DFT results

formula, symmetry, system, functional, remark, result, experimental value
Mg2Pd4In3, "P-3m1, No. 164", -, r²SCAN, -, unscreened Drude plasma frequency ħω_p 7.10 eV; lowest bare plasma energy over all polarisations 6.55 eV; energy of the lowest plasmon mode 11.98 eV; localized surface plasmon resonance quality factor −ε1/ε2 at 633 nm 0.55; solar absorptance of an opaque sample 29 %; luminous transmittance of a 10 nm thick film 43 %, -
RbBiSiS4, "P21/c, No. 14", -, r2SCAN+rVV10, -, modulus of elasticity in shear 15.4 GPa; E 38.1 GPa; Poisson's ratio 0.24; ρ_calc 4.08 g/cm3; K 23.6 GPa; universal anisotropy index (5G_V/GR + KV/KR − 6) 0.91, "RbBiSiS4 (monoclinic): density = 4.015 g/cm³ (153 K, X-ray density)"
YbRh6As4, "P-6m2, No. 187", -, r²SCAN, -, modulus of elasticity in shear 62.3 GPa; E 169 GPa; Poisson's ratio 0.35; ρ_calc 10.6 g/cm3; K 190 GPa; universal anisotropy index (5G_V/GR + KV/KR − 6) 0.15, -
K2PbUS4, "P2/m, No. 10", -, r2SCAN+rVV10 shifted to the HSE06 gap, -, "calculated absorption onset energy minus bandgap 0.25 eV; direct optical absorption onset E_onset at 10 μm⁻¹ 3.14 eV; linear absorption coefficient (direct transitions, 589 nm) 0.00 per μm; maximum theoretical PV efficiency for a 0.5-micrometer-thick absorber (direct absorption only) 7.1 %", -
PrPdPb, "P-62m, No. 189", -, r²SCAN, -, Pd–Pb nearest-neighbor distance 2.89 Å; Pr–Pd nearest-neighbor distance 3.15 Å, -
rock-salt RbBr, Fm-3m, -, r2SCAN+rVV10, -, average vibrational frequency of the rubidium atoms 73 cm^-1; average vibrational frequency of the bromine atoms 74 cm^-1, -
Co3Ge, Cmcm, spins ferromagnetic, GGA-PBEsol, doubtful, DOS within ~0.2 eV of EF 0.646 states/eV per atom, -
PbCdSe2, "P3m1, No. 156", -, GLLB-SC, -, average electron effective mass 0.40 m₀, -
Cu2SiTe3, "Cc, No. 9", "Mg replacing Cu (MgCu), Wyck. 4a, frac. coords. 0 0.09 0, most defect-favoring growth limit", r2SCAN+rVV10 with HSE06 band edges, -, defect formation energy at the valence band maximum (q = +1) 0.63 eV; defect formation energy at the valence band maximum (q = 0) 1.47 eV, -
KOsH2Cl8, "P-1, No. 2", -, r2SCAN+rVV10, -, K-site Vzz -0.62 ×10²¹ V/m²; K quadrupolar asymmetry parameter ηQ 0.83; K quadrupolar coupling magnitude 0.901 MHz; highest zero-field quadrupole resonance frequency of the K nuclei 0.500 MHz; H-site Vzz 2.06 ×10²¹ V/m²; H quadrupolar asymmetry parameter ηQ 0.02, -
Mg2ZnWN4, "Pmn21, No. 31", -, "a hybrid's calculation of manganese's light (HSE06 ΔSCF on r2SCAN+U's structure, scaled to measurement)", -, emission energy Eem of Mn²⁺ 2.03 eV, -
KMnGa2(PO4)3·2H2O, C2/c, -, r2SCAN+U, -, Mn quadrupolar coupling magnitude 27.2 MHz; highest zero-field quadrupole resonance frequency of the Mn nuclei 8.04 MHz; Ga-site Vzz -1.86 ×10²¹ V/m²; Ga quadrupolar asymmetry parameter ηQ 0.48; Ga quadrupolar coupling magnitude 7.68 MHz; highest zero-field quadrupole resonance frequency of the Ga nuclei 3.99 MHz, -
CuAlSeS, "I212121, No. 24", -, r²SCAN, -, band center ε_3p − E_VBM of occupied S states -4.36 eV, -
AlTi4W5, "P4/mmm, No. 123", -, SevenNet-0 (machine-learned potential), doubtful: it relaxed to a cell whose proportions differ from the given one's by over 8%, bulk modulus B 199 GPa, -
shandite-type Co3Sn2S2, -, -, r²SCAN, -, per-axis rms displacement of Co atoms from equilibrium at 298 K 0.077 Å; per-axis rms displacement of Sn atoms from equilibrium at 298 K 0.082 Å; per-axis rms displacement of S atoms from equilibrium at 298 K 0.071 Å, -
InP, P42/mnm, -, r2SCAN+rVV10, -, formation energy from the elements -0.27 eV atom⁻¹, InP (F-43m): formation enthalpy = -0.46 eV/atom (298 K)
Ca2HfO4, "I4/mmm, No. 139", -, rSCAN, -, average electron effective mass 0.52 m₀, -
Sn2PbSi, "P3m1, No. 156", -, r2SCAN+SOC, -, DOS within ~0.2 eV of EF 0.165 states/eV per atom, -
amorphous HfSiO4, -, "interstitial Al, mean over sites", HSE, this method failed its lab check; a learned potential made the glass, transition level ε(2+/3+) measured from the VBM 3.94 eV; transition level ε(2+/3+) measured down from the CBM 2.00 eV; transition level ε(+/2+) measured from the VBM 3.47 eV; transition level ε(+/2+) measured down from the CBM 2.47 eV; transition level ε(+/3+) measured from the VBM 3.71 eV; transition level ε(+/3+) measured down from the CBM 2.23 eV, -
Sr5YZn6, "Cmmm, No. 65", -, r²SCAN, -, elastic tensor component C11 64.3 GPa; elastic tensor component C12 13.7 GPa; elastic tensor component C13 20.6 GPa; elastic tensor component C22 59.8 GPa; elastic tensor component C23 19.2 GPa; elastic tensor component C33 59.3 GPa, -
MgSeO4, Pnma, interstitial O, DD-RSH-CAM, -, transition level ε(+/2+) measured from the VBM 2.39 eV; transition level ε(+/2+) measured down from the CBM 6.05 eV; transition level ε(0/+) measured from the VBM 3.10 eV; transition level ε(0/+) measured down from the CBM 5.34 eV; transition level ε(2-/0) measured from the VBM 5.71 eV; transition level ε(2-/0) measured down from the CBM 2.73 eV, -
CoPdAgIn, "Pmmm, No. 47", in the PtPdAgIn lattice, r²SCAN, -, lowest optical-branch frequency at the BZ center (negative for an imaginary mode) 66.24 cm^-1, -
HfCoAs2, "P4/nmm, No. 129", -, r²SCAN, -, Hf 5d partial density of states at the Fermi level per eV per Hf atom 0.31; Co 3d partial density of states at the Fermi level per eV per Co atom 0.40; As 4s partial density of states at the Fermi level per eV per As atom 0.029; As 4p partial density of states at the Fermi level per eV per As atom 0.19, -
Na2SiO3, "Cmc21, No. 36", (100)-oriented surface, r²SCAN, -, E_vac − E_VBM 4.76 eV, -
KNiH3, "P63/mmc, No. 194", -, r²SCAN, -, modulus of elasticity in shear 19 GPa; E 49 GPa, -
AcAu3Sc4O12, "Im-3, No. 204", -, r²SCAN, -, Au–O nearest-neighbor distance 2.03 Å; Sc–O nearest-neighbor distance 2.12 Å; Ac–O nearest-neighbor distance 2.74 Å, -
Hf4Ru7As6, "P21/m, No. 11", -, "r2SCAN, with independent particles", -, film k at 365 nm 2.58; index of refraction of the film at 365 nm 3.05, -
Re3Ru, "Imm2, No. 44", -, r²SCAN, -, a-axis length 2.739 Å; lattice constant b 8.795 Å; unit cell dimension c 4.782 Å; ρ_calc 19.02 g/cm3; average nearest-neighbour interatomic distance 2.689 Å; shortest interatomic distance 2.686 Å, -
NiAs-type SnCu, -, "+2.4% (10-10) biaxial strain, out-of-plane dimension fixed", HSE, -, lowest optical-branch frequency at the BZ center (negative for an imaginary mode) 87.57 cm^-1, -
YbAl3, -, "(311) film, about 8 Å thick", GGA-PBEsol, -, a-axis length 5.910 Å; lattice constant b 19.60 Å; average nearest-neighbour interatomic distance 2.801 Å; height difference Δz between the highest and lowest atoms 6.742 Å, -
Ti6ZnSi, "P-6m2, No. 187", -, GGA-PBEsol, without LO-TO splitting, highest Γ-point phonon frequency 305 cm^-1, -
Ca3Co(SeO3)4, "I41/a, No. 88", -, r2SCAN+U, -, DOS effective mass md* of the conduction band 8.9 m₀; effective density of states in the conduction band at 300 K 6.7e+20 cm^-3; spacing of the two lowest conduction bands in the spin channel of the CBM 0.00 eV; energy of the opposite-spin conduction band minimum above the CBM 0.53 eV; hole effective mass mh* 9.0 m₀; hole DOS effective mass 6.7 m₀, -